{"compound": "monoclinic gallium(III) sulfide", "method": "GW (G0W0 from r²SCAN)", "theoretical band gap [eV]": 3.37, "lab value": "band gap 3.4 eV"}
{"compound": "BaYAgTe3", "space_group": "Cmcm", "method": "HSE06 hybrid DFT", "theoretical band gap [eV]": 1.40}
{"compound": "RbMnIO6", "space_group": "P312", "method": "HSE06 hybrid DFT", "theoretical band gap [eV]": 4.11}
{"compound": "rhombohedral Ag₂TeBr₆", "space_group": "R-3", "system": "on the lattice of Ag2TeCl6", "method": "HSE06+D3(BJ)", "theoretical band gap [eV]": 2.56}
{"compound": "monoclinic Ba₈RhPt₂In", "space_group": "P2/m", "method": "r2SCAN meta-GGA", "theoretical band gap [eV]": 0.00}
{"compound": "tetragonal strontium orthostannate (Sr₂SnO₄)", "space_group": "P4₂/ncm", "system": "+1.2% biaxial strain in the (001) plane", "method": "HSE06 hybrid DFT", "theoretical band gap [eV]": 4.42, "lab value": "unstrained Sr2SnO4 (Cmce): optical gap 4.6 eV (roughly, at an unstated temperature, by optical absorption)"}
{"compound": "rhombohedral Na₃Li₃CoBr₈", "space_group": "R-3m", "method": "HSE06 hybrid DFT", "theoretical band gap [eV]": 3.90}
{"compound": "kesterite copper magnesium tin selenide", "method": "HSE06 hybrid DFT", "theoretical band gap [eV]": 0.97}
{"compound": "trigonal ZnIrAsO₆", "space_group": "P-31c", "method": "r2SCAN meta-GGA", "theoretical band gap [eV]": 0.00}
{"compound": "triclinic BaCaZr₈(PO₄)₁₂", "space_group": "P-1", "method": "r2SCAN meta-GGA", "theoretical band gap [eV]": 5.10}
{"compound": "orthorhombic SrPdNiGa₅(010) surface", "space_group": "Imm2", "system": "10.7 Å film", "method": "HSE06 hybrid DFT", "theoretical band gap [eV]": 0.00}
{"compound": "SnP", "space_group": "P-3m1", "method": "HSE06 hybrid DFT", "theoretical band gap [eV]": 0.00}
{"compound": "tetragonal Al₆P₅As", "space_group": "P-4m2", "method": "B3PW91", "theoretical band gap [eV]": 2.60}
{"compound": "Na2SrGeS4", "space_group": "I-42m", "method": "HSE06 hybrid DFT", "theoretical band gap [eV]": 3.68, "lab value": "Na2SrGeS4 (trigonal): band gap 3.8 eV"}
{"compound": "rhombohedral Sn₂GePb₇", "space_group": "R3m", "method": "DFT-LDA", "theoretical band gap [eV]": 0.00}
{"compound": "rhombohedral HgMoF₆", "space_group": "R-3m", "method": "HSE06 hybrid DFT", "theoretical band gap [eV]": 0.74}
{"compound": "monoclinic CoCu₃Sn₆(001) surface", "space_group": "P2₁/c", "system": "13.7 Å film", "method": "HSE06 hybrid DFT", "theoretical band gap [eV]": 0.00}
{"compound": "Ce2NiF10·8H2O", "space_group": "P21/c", "method": "HSE06 hybrid DFT", "theoretical band gap [eV]": 2.15}
{"compound": "tetragonal CdSnGeAsP", "space_group": "I4₁md", "method": "HSE06 hybrid DFT", "theoretical band gap [eV]": 0.00}
{"compound": "CrSbS2", "space_group": "Pc", "method": "HSE06 hybrid DFT", "theoretical band gap [eV]": 0.00}
{"compound": "tetragonal Sc₂MnGa", "space_group": "P4/mmm", "method": "PBEsol+DMFT", "theoretical band gap [eV]": 0.00}
{"compound": "hexagonal Ba₃FeRu₂O₉", "space_group": "P6₃/mmc", "method": "r2SCAN meta-GGA", "theoretical band gap [eV]": 0.00}
{"compound": "TlMnRhSe3", "space_group": "Cmcm", "method": "HSE06 hybrid DFT", "theoretical band gap [eV]": 0.51}
{"compound": "tetragonal Cu₂CdCl₄", "space_group": "P-42m", "method": "HSE06 hybrid DFT", "theoretical band gap [eV]": 2.47}
{"compound": "orthorhombic LaZn₂GaAl", "space_group": "Imm2", "system": "-0.5% biaxial strain in the (001) plane", "method": "DFT (PBEsol)", "theoretical band gap [eV]": 0.00}
{"compound": "cubic Fe₂RuSi", "space_group": "F-43m", "method": "r2SCAN meta-GGA", "theoretical band gap [eV]": 0.00}
{"compound": "orthorhombic PrI₂Cl", "space_group": "Cmcm", "method": "r²SCAN+rVV10", "remark": "4f levels left out", "theoretical band gap [eV]": 2.80}
{"compound": "face-centered cubic Rn", "system": "started as fcc", "method": "r²SCAN+D3(BJ)", "theoretical band gap [eV]": 5.52}
{"compound": "rhombohedral MgW₂N₄", "space_group": "R-3m", "method": "r2SCAN meta-GGA", "theoretical band gap [eV]": 1.63}
{"compound": "trigonal ordered GaSb₀.₅P₁.₅", "space_group": "P3m1", "method": "r2SCAN meta-GGA", "theoretical band gap [eV]": 0.00}
{"compound": "monoclinic Cu₂HgSnSSe₃", "space_group": "Cm", "system": "-0.5% uniaxial strain along [001]", "method": "DFT (PBEsol)", "theoretical band gap [eV]": 0.00}
{"compound": "rhombohedral NaInSe₂", "space_group": "R-3m", "system": "on the lattice of NaInS2", "method": "HSE06@PBE", "theoretical band gap [eV]": 1.76}